Calculated properties

ZrO$_2$ glass, Au replacing Zr ($\mathrm{Au_{Zr}}$), mean over sites by DFT-HSE06 (remark: this method failed its lab check; a learned potential made the glass) → transition level above valence band (-1/-3) 2.76 eV, transition level below conduction band (-1/-3) 2.45 eV
Li2CuInF8 (space group Cmmm) by DFT-r2SCAN → distance to the next valence band of its spin 0.00 eV
Sc3 Zn1 (space group Immm, orthorhombic) by DFT-r2SCAN → elastic constant (C44) 28.4 GPa, elastic constant (C55) 62.0 GPa, elastic constant (C66) 54.7 GPa
Cr2 O6 Sn1 Zn1 (space group R3, rhombohedral) by DFT-HSE06 → sizes of the largest moments within atomic spheres (Cr) 2.48 μB
ordered AgBTe$_{0.5}$SSe$_{0.5}$ (space group C2, monoclinic), +2.4% biaxial strain in the (001) plane by DFT-HSE06 → calculated smallest direct gap 2.297 eV
I4/mmm Pt$_2$Si(112) on P-43m Cu$_3$NbSe$_4$(110) by r2SCAN+rVV10 → shortest distance across 2.37 Å, interface dipole 1.01 eV
La1 Mn2 O12 Sr3 Ti2 (space group P1, triclinic) by r2SCAN+U → electron density of states mass 3.7 m_e, effective density of conduction states at 300 K 1.8e+20 per cm³, distance to the next conduction band of its spin 0.50 eV, hole mass 6.3 m_e, hole density of states mass 6.4 m_e, effective density of valence states at 300 K 4e+20 per cm³
Ti2F13 (space group P-1) by r2SCAN+rVV10 → electrons per atom (filled shells, Ti 3d) 1.8, band centre from the Fermi level (filled shells, Ti 3d) -2.47 eV, electrons per atom (filled shells, F 2p) 5.2, band centre from the Fermi level (filled shells, F 2p) -1.82 eV
Pnma Cr$_3$C$_2$(001) on Fm-3m CaTe(100) by r2SCAN+rVV10 (remark: this method failed a lab check: work of separation) → work of separation 1.40 J/m²
Au3 Pd12 Rh1 (space group P4/mmm, tetragonal) by DFT-HSE06 → calculated band gap 0.00 eV
Au4 In1 Ti1 (space group Pmmm, orthorhombic) by DFT-r2SCAN → plasma frequency 4.27 eV, rms Fermi velocity 5.30 ×10⁵ m/s, resistivity times mean free path 16.4 ×10⁻¹⁶ Ω m², lowest plasma frequency 2.76 eV, highest plasma frequency 4.90 eV, resistivity times mean free path along best axis 12.6 ×10⁻¹⁶ Ω m²
C$_{10}$H$_{16}$CaCuO$_{10}$ (space group P-1, triclinic) by r2SCAN+rVV10 → distance to the next valence band of its spin 0.00 eV, distance to the valence top of the other spin 0.65 eV
Ba1 Cs1 Mn1 O4 (space group Pnma, orthorhombic) by r2SCAN+U shifted to the HSE06 gap → refractive index at long wavelengths 1.92, electronic permittivity 3.68, refractive index at 589 nm 1.97, birefringence at long wavelengths 0.009, birefringence at 589 nm 0.014, Abbe number 22
Ba3Ru4Ga4 (space group I-43m) by DFT-r2SCAN → colour CIELAB (L*) 72, colour CIELAB (a*) 12, colour CIELAB (b*) 0.00, colour CIELAB (C*) 12
NiRh2Pd2 (space group P-3m1) by DFT-r2SCAN → volume 13.9 Å³ per atom
Si1 Y2 (space group Cmcm, orthorhombic) by DFT-r2SCAN → density 4.36 g/cm³, energy above competing phases 79 meV/atom, cohesive energy 4.92 eV/atom, states at Fermi level 0.27 per eV per atom
Al1 Cr1 In2 Se6 (space group C2/c, monoclinic) by DFT-r2SCAN → mean Bader basin volume (In) 20.7 Å³, mean Bader basin volume (Al) 5.6 Å³, mean Bader basin volume (Cr) 11.3 Å³, mean Bader basin volume (Se) 30.9 Å³
Ag6 F12 Se1 (space group R-3, rhombohedral) by DFT-r2SCAN → elastic constant (C11) 72.3 GPa, elastic constant (C12) 53.6 GPa, elastic constant (C13) 53.5 GPa, elastic constant (C33) 87.7 GPa, elastic constant (C44) 7.9 GPa, elastic constant (C14) 0.2 GPa
Cl2 I1 K7 O2 (space group I4/mmm, tetragonal) by r2SCAN+rVV10 → field gradient Vzz (O) 0.74 ×10²¹ V/m², field gradient's asymmetry (O) 0.00, quadrupole coupling size (O) 0.457 MHz, highest NQR line (O) 0.137 MHz, field gradient Vzz (I) -0.82 ×10²¹ V/m², field gradient's asymmetry (I) 0.00
Fe3 O3 Se2 Sr2 (space group Pbam, orthorhombic), at 600 K by DFT-r2SCAN → lattice thermal conductivity 1.3 W/(m K), isotopically pure lattice thermal conductivity 1.3 W/(m K), lattice thermal conductivity in 100 nm grains 1.2 W/(m K), lattice thermal diffusivity 0.51 mm²/s, isochoric heat capacity 2.55 MJ/(m³ K), heat capacity weighted anharmonic linewidth percent of frequency 7.6
Co2 In1 Nd1 (space group Pmma, orthorhombic) by DFT-PBEsol → resistivity at 300 K 47.0 μΩ cm
příbramite (copper antimony diselenide) by r2SCAN+rVV10 → volume 23.5 Å³ per atom
VCr5Si2 (space group P-4m2) by DFT-r2SCAN (remark: metallic, and in good metals electrons carry most of the heat) → bulk over shear modulus 1.09, longitudinal sound speed 7.62 km/s, transverse sound speed 4.90 km/s, mean sound speed 5.38 km/s, Debye temperature 708 K, minimum lattice thermal conductivity 1.9 W/(m K)
IrIn (space group C2/m) by DFT-r2SCAN → colour CIELAB (L*) 78, colour CIELAB (a*) 0.00, colour CIELAB (b*) 5, colour CIELAB (C*) 5
As2 S1 Te2 (space group R-3m, rhombohedral) by HSE06 with spin–orbit coupling → undoped Seebeck coefficient (600 K) -229 μV/K, undoped Seebeck coefficient (900 K) -132 μV/K
kotulskite (palladium monotelluride), -0.5% biaxial strain in the (0001) plane by DFT-r2SCAN → volume 21.6 Å³ per atom [expt.: unstrained PdTe (P63/mmc): volume 21.17 Å³/atom (diffraction)]
Cr2 Mn3 Nb1 O24 P6 (space group P1, triclinic) by r2SCAN+U → elastic constant (C45) -0.1 GPa, elastic constant (C46) 6.9 GPa, elastic constant (C56) 5.4 GPa
Ca2 P2 Sr1 (space group P-3m1, trigonal), P self-interstitial ($\mathrm{P_{i}}$), in the growth that favours it most by r2SCAN+rVV10 with HSE06 band edges (remark: further charges may be stable) → formation energy with Fermi level at valence band top (charge +3) 0.78 eV, formation energy with Fermi level at valence band top (charge +2) 0.82 eV, formation energy with Fermi level at valence band top (charge +1) 1.15 eV, formation energy with Fermi level at valence band top (charge 0) 2.30 eV, formation energy with Fermi level at valence band top (charge -1) 3.45 eV, formation energy with Fermi level at valence band top (charge -2) 5.35 eV
LiNbO3-type lithium tantalate, O self-interstitial ($\mathrm{O_{i}}$), in the growth that favours it most by r2SCAN with HSE06 band edges → formation energy with Fermi level at valence band top (charge +1) 1.47 eV, formation energy with Fermi level at valence band top (charge 0) 2.99 eV, formation energy with Fermi level at valence band top (charge -2) 8.58 eV
bilayer Nb3GeTe6 by r2SCAN+rVV10 (remark: this method failed a lab check: work of separation) → work of separation 0.36 J/m²
Au2 Mg3 Y3 Zn1 (space group P-62m, hexagonal) by DFT-r2SCAN → permittivity at 633 nm (ε1) -11, permittivity at 633 nm (ε2) 19
C2 Cr4 Ge1 In1 (space group P6$_3$/mmc, hexagonal), double counting: fixed, bands: pbesol, kelvin: 300 by PBEsol+DMFT at 300 K with a fixed double counting, paramagnetic → paramagnet's gap by DMFT 0.0 eV, mass enhancement by DMFT 2.03, electronic heat capacity coefficient γ by DMFT, per formula unit 45.4 mJ/(mol K²), paramagnet's largest lasting local moment along one axis by DMFT 0.62 μB, largest instantaneous local moment along one axis by DMFT 2.19 μB